1. CsNp(PO4)2 (P-3): r2SCAN+U 3p-projected electron count per P site in the occupied bands 1.0, DOS-weighted average of E − E_VBM over occupied P 3p states -4.87 eV, 2p-projected electron count per O site in the occupied bands 4.9, DOS-weighted average of E − E_VBM over occupied O 2p states -2.73 eV
2. FePd3 (P63/mmc), neutral Fe-on-Pd antisite, 24-atom cell, Fe-rich: r2SCAN+rVV10 (remark: doubtful: it includes the strain energy of another functional's geometry) formation enthalpy 0.09 eV
3. BaNi2Cu3 (Cmcm): vdW-DF-cx density of states within about 0.4 eV of the Fermi energy 0.767 states/eV per atom
4. Li6WP4 (P63mc): r2SCAN meta-GGA electron effective mass m* 1.40 m0
5. BaZn2(AsO4)2 (P21/c), Ba_Zn defect, 4e (0.43, 0.08, 0.72): r2SCAN with HSE06 band edges (remark: further charges may be stable) unpaired-electron count n_unp at a net charge of +1 1, unpaired-electron count n_unp at a net charge of 0 0.00
6. Cs2LiCu2Br6 (C2/m): r2SCAN+U+rVV10 average Bader volume of Cs 38.5 Å³, average Bader volume of Li 3.9 Å³, average Bader volume of Cu 13.8 Å³, average Bader volume of Br 36.8 Å³
7. Cu2MgSiS3Te (Cm): DFT (PBEsol) (remark: without LO-TO splitting) highest optical phonon frequency at Γ 480 cm^-1
8. ZrNbTc2 (P4/mmm): r2SCAN meta-GGA 400–700 nm absorption cross section per volume of a sphere in water in the small-particle limit 7.1 μm²/μm³, 700–1350 nm absorption cross section per volume of a sphere in water in the small-particle limit 5.5 μm²/μm³
9. CuIn3Sb2Te2 (P-4m2): r2SCAN+rVV10 VB1–VB2 splitting 0.00 eV
10. Bi(NO3)(SeO3) (C2/c): r2SCAN+rVV10 effective mass of holes at 7° to the bc-plane normal 2.4 m0, hole effective mass along b 2.6 m0, m_h at 7° to [001] 6.6 m0
11. CaLaS2 (P4/mmm): r2SCAN meta-GGA bulk modulus 73 GPa
12. diaboleite (Pb2Cu(OH)4Cl2): r2SCAN+rVV10 G-modulus 17.8 GPa, Young's modulus E 46.7 GPa, Poisson's ratio 0.31, theoretical density 5.51 g/cm3, bulk modulus −V(∂P/∂V) 39.3 GPa, universal anisotropy index (5G_V/G_R + K_V/K_R − 6) 1.1 [measured: density = 5.48 g/cm³ (diaboleite, single crystal, calculated from measured cell, X-ray cell)]
13. CsGeI3 (C2/m): r2SCAN+rVV10 5p-projected electron count per Cs site in the occupied bands 6.0, DOS-weighted average of E − E_VBM over occupied Cs 5p states -8.59 eV, 4s-projected electron count per Ge site in the occupied bands 2.0, DOS-weighted average of E − E_VBM over occupied Ge 4s states -6.92 eV, 4p-projected electron count per Ge site in the occupied bands 1.9, 5p-projected electron count per I site in the occupied bands 5.3
14. GdTe (Fm-3m): r2SCAN+rVV10 Re(ε) at 633 nm -3.0, imaginary part of the dielectric function at 633 nm 3.5
15. HfSeH2 (R3m): r2SCAN meta-GGA (remark: without LO-TO splitting) highest optical phonon frequency at Γ 1403 cm^-1
16. LaCuOTe (P4/nmm): vdW-DF-cx length of lattice vector a 4.150 Å, c 9.165 Å [measured: a = 4.181, c = 9.342 Å (Rietveld refinement of powder diffraction)]
17. wurtzite InSb, H_i defect: a hydrogen-like model (on r2SCAN+rVV10's band mass) (remark: a hydrogen-like estimate) deepest defect transition level, from the nearer of the VBM and CBM 0.00 eV, donor ionisation energy (E_C − E_D) 0.00 eV
18. LaYInGa (F-43m): r2SCAN meta-GGA electronic density of states at the Fermi level N(E_F) 0.45 per eV per atom
19. Cd2Ni3Si (R-3m): HSE06 hybrid DFT volume per atom 13.6 Å3/atom
20. Fe2Pd (Fd-3m): EAM (force field) minimum optical phonon frequency ω_min at the Γ point (imaginary modes negative) 83.64 cm^-1
21. α-NdIr2Si2, (001) face: r2SCAN meta-GGA E_surf 1.56 J m-2
22. CaRhSi2 (Cmcm): r2SCAN meta-GGA reflectivity (450 nm) 40 %, reflectivity (550 nm) 42 %, reflectivity (633 nm) 53 %, reflectivity (650 nm) 55 %
23. Sr2YMn2O7 (P21/m): r2SCAN+U volume per atom 12.2 Å3/atom
24. BaCuAsS4 (I-4), neutral As-on-Cu antisite, 28-atom cell, from the pure elements: SCAN+rVV10 (remark: doubtful: it includes the strain energy of another functional's geometry) formation enthalpy 0.77 eV
25. Pd12AlSb3 (P4/mmm): r2SCAN meta-GGA 400–700 nm absorption cross section per volume of a sphere in water in the small-particle limit 13 μm²/μm³, 700–1350 nm absorption cross section per volume of a sphere in water in the small-particle limit 3.4 μm²/μm³
26. Ti6Ga2N (P4/mmm): r2SCAN meta-GGA 3d-projected electron count per Ti site in the occupied bands 2.9, Ti 3d-band center vs. E_F (occupied states) -1.69 eV, 4s-projected electron count per Ga site in the occupied bands 1.2, Ga 4s-band center vs. E_F (occupied states) -7.22 eV, 4p-projected electron count per Ga site in the occupied bands 2.7, Ga 4p-band center vs. E_F (occupied states) -2.70 eV
27. ZrRh5Al4, (101)-oriented film, approximately 9 Å thick, indexed in the ordered unit cell, with In on the outermost Al sites: DFT (PBEsol) density of states within about 0.2 eV of the Fermi energy 0.485 states/eV per atom
28. Ba3PdTe2O9 (P-3m1): r2SCAN meta-GGA elastic tensor component C11 201 GPa, elastic tensor component C12 84.8 GPa, elastic tensor component C13 86.5 GPa, elastic tensor component C33 207 GPa, elastic tensor component C44 61.8 GPa, elastic tensor component C14 -2.8 GPa
29. Ga3Al5PAs7 (R3m): MACE-MPA-0 (machine-learned potential) bulk modulus 79 GPa
30. KY2Bi20Cu12O24Se10 (P4mm): r2SCAN+rVV10 theoretical density 8.67 g/cm3, energy above the lowest-energy combination of other phases 88 meV atom⁻¹, E_coh 4.04 eV per atom, Fermi-level density of states 0.16 per eV per atom
31. TaCu2Al (Fm-3m): DFT (PBEsol) minimum optical phonon frequency ω_min at the Γ point (imaginary modes negative) 148.1 cm^-1, electron-phonon coupling parameter 0.451, electronic mean free path at T = 300 K 4.994 nm
32. Zn7Mo6O24 (P-1): r2SCAN+U ratio of bulk modulus to shear modulus 2.22, longitudinal sound velocity 4.11 km s⁻¹, v_t 2.18 km s⁻¹, mean sound velocity v_m 2.44 km s⁻¹, Debye temperature T_D 302 K, κ_L,min 0.82 W/m-K